Calculated properties

compound & symmetry & case & method & remark & result & expt. \\
\hline
PrP5 & P21/m & - & DFT (r2SCAN) & - & avg. Bader charge (Pr) 1.81 e; avg. Bader charge (P) -0.36 e & - \\
Ta4Co5As5 & I-4 & Ge on As's site, site 8g at 0.09 0.21 0.75 & r2SCAN with HSE06 band edges & - & zero-phonon transition energy for electron capture by the q = 0 defect 1.02 eV; E$_{rel}$ (e⁻ capture at q = 0) 0.32 eV; average phonon energy for electron capture in charge state 0 29 meV; S (Huang–Rhys, lower bound) for e⁻ capture at q = 0 11.1; classical ΔE$_b$ for nonradiative electron capture at charge 0 0.39 eV; photoluminescence peak energy for radiative recombination of a conduction-band electron with the defect in charge state 0 0.70 eV & - \\
MgTi2O4 & I41/a & - & r2SCAN+U shifted to the HSE06 gap & - & ordinary refractive index at 589 nm 2.25; real part of the refractive index for E ∥ c at 589 nm 2.33 & - \\
rubidium auride (110)/tin dioxide (110), lattice match 2 & - & - & r2SCAN+rVV10 & - & W$_{sep}$ 1.28 J m⁻²; shortest nearest-neighbour distance across the interface 2.64 Å; interface dipole Δ -3.30 eV & - \\
aluminum sulfide AlS & R-3m & - & r2SCAN+rVV10 shifted to the HSE06 gap & - & calculated optical absorption onset relative to E$_g$ 1.15 eV; direct absorption onset at α = 10 μm⁻¹ 3.65 eV; direct contribution to the absorption coefficient at 589 nm 0.00 per μm; ideal PCE at 0.5 μm absorber thickness (direct transitions only) 1.4 % & - \\
magnesium aluminum selenide MgAl$_2$Se$_4$ & R-3m & selenium-site vacancy, 6c site (0, 0, 0.3) & r2SCAN+rVV10 with HSE06 band edges & further charges may be stable & ε(2+/+) − E$_v$ 0.67 eV; E$_c$ − ε(2+/+) 1.41 eV; ε(+/0) − E$_v$ 0.85 eV; E$_c$ − ε(+/0) 1.23 eV & - \\
alpha-PbO2 & Pbcn & -1% uniaxial strain along [100] & vdW-DF3-opt2 & - & atomic volume 13.9 Å^3/atom & unstrained PbO2 (Pbcn): volume 13.49 Å³/atom (diffraction) \\
barium monogermanide/gallium phosphide (001) contact & - & - & r2SCAN with HSE06 band edges & this method failed its lab check & n-type barrier height 1.03 eV; p-type barrier height 1.20 eV & - \\
CaAs & P-62m & Se on As's site, site 4h at 1/3 2/3 0.22, in the growth that favours it most & r2SCAN+rVV10 with HSE06 band edges & - & defect formation energy at the valence band maximum (q = -1) 0.88 eV & - \\
lanthanum gold bromide La$_4$AuBr$_5$ & C2/m & - & r2SCAN+rVV10 & - & N_5d(E$_F$) of La in states/(eV·La atom) 0.84; N_4f(E$_F$) of La in states/(eV·La atom) 0.099; N_5d(E$_F$) of Au in states/(eV·Au atom) 0.10; N_4p(E$_F$) of Br in states/(eV·Br atom) 0.037 & - \\
CoNiZnGa intermetallic & F-43m & - & r2SCAN + spin-orbit coupling & - & m$_L$(Co) with spins along the c direction 0.046 μ_B; orbital contribution to the Co magnetic moment with spins oriented along the a axis 0.050 μ_B & - \\
EuCa$_3$Cl$_4$F$_4$ & P4mm & - & DFT (r2SCAN) & - & conduction-band effective mass 0.80 m_e & - \\
Al$_2$Se$_2$ClBr & Cm & - & HSE06+D3 & - & lowest zone-centre optic mode frequency (negative when imaginary) 39.82 1/cm & - \\
ZnPdAu$_6$ intermetallic & I4/mmm & cell parameters taken from CdPdAu$_6$ & HSEsol & - & calculated band-gap energy 0.00 eV & - \\
C$_{16}$H$_{40}$As$_2$N$_2$Se$_6$ & P-1 & - & r2SCAN+rVV10 & - & avg. Bader charge (C) 0.10 e; avg. Bader charge (H) 0.04 e; avg. Bader charge (As) 0.49 e; avg. Bader charge (N) -0.99 e; avg. Bader charge (Se) -0.41 e & - \\
radium ytterbium niobium oxide Ra$_3$YbNb$_2$O$_9$ & P-3m1 & - & DFT (r2SCAN) & - & absolute local spin moment on Yb including SOC 0.25 μ_B; total spin magnetic moment with spin-orbit coupling 0.02 μB per formula unit & - \\